DFT results

Within r2SCAN+U, Mg$_2$InWO$_6$ (space group P1) is found to have a vibrational entropy (50 K) of 8 J/(mol K), a vibrational entropy (100 K) of 37 J/(mol K), a vibrational entropy (200 K) of 110 J/(mol K), a vibrational entropy (298 K) of 177 J/(mol K), a vibrational entropy (600 K) of 326 J/(mol K) and a vibrational entropy (1000 K) of 447 J/(mol K).
In experiments on ZnS (phase not stated), the standard entropy is 57.7 J/(mol K) (298 K). 15R-ZnS (space group R3m) was studied in r²SCAN, where its vibrational entropy (50 K) equals 5.8 J/(mol K), its vibrational entropy (100 K) equals 18.2 J/(mol K), its vibrational entropy (200 K) equals 41.4 J/(mol K), its vibrational entropy (298 K) equals 58.4 J/(mol K), its vibrational entropy (600 K) equals 91.4 J/(mol K) and its vibrational entropy (1000 K) equals 116.4 J/(mol K).
AgCd$_2$AlTe$_4$ (space group I$\bar{4}$2m) was studied in r2SCAN+rVV10, where its vibrational entropy (50 K) equals 77.6 J/(mol K), its vibrational entropy (100 K) equals 164.8 J/(mol K), its vibrational entropy (200 K) equals 282.4 J/(mol K), its vibrational entropy (298 K) equals 356.8 J/(mol K), its vibrational entropy (600 K) equals 493.6 J/(mol K) and its vibrational entropy (1000 K) equals 595.2 J/(mol K).
tau-boride Ni$_{20}$Al$_3$B$_6$ was studied in r²SCAN, where its vibrational entropy (50 K) equals 23 J/(mol K), its vibrational entropy (100 K) equals 136 J/(mol K), its vibrational entropy (200 K) equals 412 J/(mol K), its vibrational entropy (298 K) equals 635 J/(mol K), its vibrational entropy (600 K) equals 1093 J/(mol K) and its vibrational entropy (1000 K) equals 1450 J/(mol K).
Within r2SCAN+rVV10, Sr$_5$P$_8$ (space group C2/m) is found to have a vibrational entropy (50 K) of 40 J/(mol K), a vibrational entropy (100 K) of 129 J/(mol K), a vibrational entropy (200 K) of 283 J/(mol K), a vibrational entropy (298 K) of 395 J/(mol K), a vibrational entropy (600 K) of 610 J/(mol K) and a vibrational entropy (1000 K) of 772 J/(mol K).
cesium praseodymium sulfate (CsPr(SO$_4$)$_2$) (space group Pnna) was studied in r²SCAN, where its vibrational entropy (50 K) equals 35 J/(mol K), its vibrational entropy (100 K) equals 91 J/(mol K), its vibrational entropy (200 K) equals 185 J/(mol K), its vibrational entropy (298 K) equals 257 J/(mol K), its vibrational entropy (600 K) equals 419 J/(mol K) and its vibrational entropy (1000 K) equals 558 J/(mol K).
beta-pentalithium aluminate (Li5AlO4) was studied in r²SCAN, where its vibrational entropy (50 K) equals 2 J/(mol K), its vibrational entropy (100 K) equals 16 J/(mol K), its vibrational entropy (200 K) equals 70 J/(mol K), its vibrational entropy (298 K) equals 129 J/(mol K), its vibrational entropy (600 K) equals 270 J/(mol K) and its vibrational entropy (1000 K) equals 389 J/(mol K).
Nb7B6C3 (space group Cmmm) was studied in r²SCAN, where its vibrational entropy (50 K) equals 6 J/(mol K), its vibrational entropy (100 K) equals 43 J/(mol K), its vibrational entropy (200 K) equals 144 J/(mol K), its vibrational entropy (298 K) equals 240 J/(mol K), its vibrational entropy (600 K) equals 467 J/(mol K) and its vibrational entropy (1000 K) equals 658 J/(mol K).
Within r²SCAN, sodium orthoborate (Na$_3$BO$_3$) (space group P2$_1$/c) is found to have a vibrational entropy (50 K) of 7.7 J/(mol K), a vibrational entropy (100 K) of 35.7 J/(mol K), a vibrational entropy (200 K) of 95.2 J/(mol K), a vibrational entropy (298 K) of 142.8 J/(mol K), a vibrational entropy (600 K) of 243.6 J/(mol K) and a vibrational entropy (1000 K) of 326.2 J/(mol K).
Ga$_4$Sb$_3$As (space group I$\bar{4}$2m) was studied in r2SCAN+rVV10, where its vibrational entropy (50 K) equals 40.8 J/(mol K), its vibrational entropy (100 K) equals 108.8 J/(mol K), its vibrational entropy (200 K) equals 218.4 J/(mol K), its vibrational entropy (298 K) equals 291.2 J/(mol K), its vibrational entropy (600 K) equals 426.4 J/(mol K) and its vibrational entropy (1000 K) equals 528.0 J/(mol K).
Nb$_5$Ga$_4$ (space group P6$_3$/mcm) was studied in r²SCAN, where its vibrational entropy (50 K) equals 20.7 J/(mol K), its vibrational entropy (100 K) equals 82.8 J/(mol K), its vibrational entropy (200 K) equals 198.0 J/(mol K), its vibrational entropy (298 K) equals 278.1 J/(mol K), its vibrational entropy (600 K) equals 429.3 J/(mol K) and its vibrational entropy (1000 K) equals 542.7 J/(mol K).
Bi3SbTe6 (space group R-3m) was studied in r2SCAN+rVV10, where its vibrational entropy (50 K) equals 112 J/(mol K), its vibrational entropy (100 K) equals 246 J/(mol K), its vibrational entropy (200 K) equals 407 J/(mol K), its vibrational entropy (298 K) equals 504 J/(mol K), its vibrational entropy (600 K) equals 677 J/(mol K) and its vibrational entropy (1000 K) equals 804 J/(mol K).
Experimentally, TlCl (Pm-3m) has a standard entropy of 111.3 J/(mol K) (298.15 K, evaluated compilation). thallium chloride (TlCl) (space group Cmcm) was studied in r2SCAN+rVV10, where its vibrational entropy (50 K) equals 29.0 J/(mol K), its vibrational entropy (100 K) equals 56.0 J/(mol K), its vibrational entropy (200 K) equals 88.2 J/(mol K), its vibrational entropy (298 K) equals 107.6 J/(mol K), its vibrational entropy (600 K) equals 142.2 J/(mol K) and its vibrational entropy (1000 K) equals 167.6 J/(mol K).
Within r2SCAN+rVV10, CdInPS (space group R3m) is found to have a vibrational entropy (50 K) of 22.0 J/(mol K), a vibrational entropy (100 K) of 52.4 J/(mol K), a vibrational entropy (200 K) of 101.2 J/(mol K), a vibrational entropy (298 K) of 136.4 J/(mol K), a vibrational entropy (600 K) of 202.8 J/(mol K) and a vibrational entropy (1000 K) of 252.8 J/(mol K).
chromium aluminum carbide (Cr$_2$AlC) (space group R$\bar{3}$m) was studied in r²SCAN, where its vibrational entropy (50 K) equals 2.0 J/(mol K), its vibrational entropy (100 K) equals 14.0 J/(mol K), its vibrational entropy (200 K) equals 47.2 J/(mol K), its vibrational entropy (298 K) equals 75.6 J/(mol K), its vibrational entropy (600 K) equals 136.4 J/(mol K) and its vibrational entropy (1000 K) equals 185.2 J/(mol K).
Within r2SCAN+U, SrV10O15 (space group Cmce) is found to have a vibrational entropy (50 K) of 26 J/(mol K), a vibrational entropy (100 K) of 91 J/(mol K), a vibrational entropy (200 K) of 270 J/(mol K), a vibrational entropy (298 K) of 442 J/(mol K), a vibrational entropy (600 K) of 829 J/(mol K) and a vibrational entropy (1000 K) of 1144 J/(mol K).
Within r2SCAN+rVV10, LaAsTe (space group Pnma) is found to have a vibrational entropy (50 K) of 16.5 J/(mol K), a vibrational entropy (100 K) of 48.9 J/(mol K), a vibrational entropy (200 K) of 93.9 J/(mol K), a vibrational entropy (298 K) of 122.7 J/(mol K), a vibrational entropy (600 K) of 174.0 J/(mol K) and a vibrational entropy (1000 K) of 212.1 J/(mol K).
Within r2SCAN+rVV10, Ba$_2$OI$_2$ (space group Ibam) is found to have a vibrational entropy (50 K) of 50.5 J/(mol K), a vibrational entropy (100 K) of 108.0 J/(mol K), a vibrational entropy (200 K) of 181.0 J/(mol K), a vibrational entropy (298 K) of 227.5 J/(mol K), a vibrational entropy (600 K) of 312.5 J/(mol K) and a vibrational entropy (1000 K) of 376.0 J/(mol K).
Ba2YAlO5 (space group P21/c) was studied in r²SCAN, where its vibrational entropy (50 K) equals 22.5 J/(mol K), its vibrational entropy (100 K) equals 70.2 J/(mol K), its vibrational entropy (200 K) equals 157.5 J/(mol K), its vibrational entropy (298 K) equals 224.1 J/(mol K), its vibrational entropy (600 K) equals 363.6 J/(mol K) and its vibrational entropy (1000 K) equals 473.4 J/(mol K).
Sr2Cu2HfS5 (space group C2/m) was studied in r²SCAN, where its vibrational entropy (50 K) equals 42 J/(mol K), its vibrational entropy (100 K) equals 120 J/(mol K), its vibrational entropy (200 K) equals 248 J/(mol K), its vibrational entropy (298 K) equals 337 J/(mol K), its vibrational entropy (600 K) equals 505 J/(mol K) and its vibrational entropy (1000 K) equals 631 J/(mol K).
V2O3F (space group Amm2) was studied in r2SCAN+U, where its vibrational entropy (50 K) equals 2.4 J/(mol K), its vibrational entropy (100 K) equals 16.2 J/(mol K), its vibrational entropy (200 K) equals 57.6 J/(mol K), its vibrational entropy (298 K) equals 97.8 J/(mol K), its vibrational entropy (600 K) equals 187.2 J/(mol K) and its vibrational entropy (1000 K) equals 259.8 J/(mol K).
Within r²SCAN, Ni$_2$GeSi (space group P2$_1$/m) is found to have a vibrational entropy (50 K) of 5.6 J/(mol K), a vibrational entropy (100 K) of 26.8 J/(mol K), a vibrational entropy (200 K) of 72.0 J/(mol K), a vibrational entropy (298 K) of 106.0 J/(mol K), a vibrational entropy (600 K) of 172.0 J/(mol K) and a vibrational entropy (1000 K) of 222.0 J/(mol K).
Within r²SCAN, Sr$_2$SnO$_2$Se$_2$ (space group C2/m) is found to have a vibrational entropy (50 K) of 26.6 J/(mol K), a vibrational entropy (100 K) of 81.2 J/(mol K), a vibrational entropy (200 K) of 167.3 J/(mol K), a vibrational entropy (298 K) of 226.8 J/(mol K), a vibrational entropy (600 K) of 341.6 J/(mol K) and a vibrational entropy (1000 K) of 429.1 J/(mol K).
layered hexagonal MgMoN$_2$ was studied in r²SCAN, where its vibrational entropy (50 K) equals 0.8 J/(mol K), its vibrational entropy (100 K) equals 5.6 J/(mol K), its vibrational entropy (200 K) equals 26.0 J/(mol K), its vibrational entropy (298 K) equals 48.8 J/(mol K), its vibrational entropy (600 K) equals 104.4 J/(mol K) and its vibrational entropy (1000 K) equals 152.0 J/(mol K).
K4CdAs2 (space group R-3m) was studied in r2SCAN+rVV10, where its vibrational entropy (50 K) equals 60.9 J/(mol K), its vibrational entropy (100 K) equals 144.9 J/(mol K), its vibrational entropy (200 K) equals 252.7 J/(mol K), its vibrational entropy (298 K) equals 319.9 J/(mol K), its vibrational entropy (600 K) equals 440.3 J/(mol K) and its vibrational entropy (1000 K) equals 529.2 J/(mol K).
stibivanite-2O (VSb$_2$O$_5$) was studied in r2SCAN+U, where its vibrational entropy (50 K) equals 20.8 J/(mol K), its vibrational entropy (100 K) equals 56.8 J/(mol K), its vibrational entropy (200 K) equals 124.0 J/(mol K), its vibrational entropy (298 K) equals 179.2 J/(mol K), its vibrational entropy (600 K) equals 298.4 J/(mol K) and its vibrational entropy (1000 K) equals 395.2 J/(mol K).
MgZn$_2$Te$_3$ (space group Cc) was studied in r2SCAN+rVV10, where its vibrational entropy (50 K) equals 40.2 J/(mol K), its vibrational entropy (100 K) equals 98.4 J/(mol K), its vibrational entropy (200 K) equals 183.6 J/(mol K), its vibrational entropy (298 K) equals 239.4 J/(mol K), its vibrational entropy (600 K) equals 341.4 J/(mol K) and its vibrational entropy (1000 K) equals 417.0 J/(mol K).
Within r²SCAN, Ba$_2$Nb$_2$O$_7$ (space group C2/m) is found to have a vibrational entropy (50 K) of 42 J/(mol K), a vibrational entropy (100 K) of 107 J/(mol K), a vibrational entropy (200 K) of 216 J/(mol K), a vibrational entropy (298 K) of 297 J/(mol K), a vibrational entropy (600 K) of 464 J/(mol K) and a vibrational entropy (1000 K) of 597 J/(mol K).
Ba2N (space group R-3m) was studied in r2SCAN+rVV10, where its vibrational entropy (50 K) equals 23.4 J/(mol K), its vibrational entropy (100 K) equals 54.9 J/(mol K), its vibrational entropy (200 K) equals 97.8 J/(mol K), its vibrational entropy (298 K) equals 125.7 J/(mol K), its vibrational entropy (600 K) equals 176.7 J/(mol K) and its vibrational entropy (1000 K) equals 214.8 J/(mol K).
cesium nickel bromide (CsNiBr$_3$) (space group P6$_3$/mmc) was studied in r2SCAN+U+rVV10, where its vibrational entropy (50 K) equals 44.0 J/(mol K), its vibrational entropy (100 K) equals 103.0 J/(mol K), its vibrational entropy (200 K) equals 180.0 J/(mol K), its vibrational entropy (298 K) equals 227.5 J/(mol K), its vibrational entropy (600 K) equals 313.5 J/(mol K) and its vibrational entropy (1000 K) equals 377.0 J/(mol K).
barium superoxide (Ba(O$_2$)$_2$) (space group P2$_1$/c) was studied in r²SCAN, where its vibrational entropy (50 K) equals 20.5 J/(mol K), its vibrational entropy (100 K) equals 59.5 J/(mol K), its vibrational entropy (200 K) equals 119.5 J/(mol K), its vibrational entropy (298 K) equals 159.5 J/(mol K), its vibrational entropy (600 K) equals 236.5 J/(mol K) and its vibrational entropy (1000 K) equals 297.0 J/(mol K).
Ga$_2$SnO$_4$ (space group Ama2) was studied in r²SCAN, where its vibrational entropy (50 K) equals 17.5 J/(mol K), its vibrational entropy (100 K) equals 50.4 J/(mol K), its vibrational entropy (200 K) equals 111.3 J/(mol K), its vibrational entropy (298 K) equals 160.3 J/(mol K), its vibrational entropy (600 K) equals 265.3 J/(mol K) and its vibrational entropy (1000 K) equals 350.0 J/(mol K).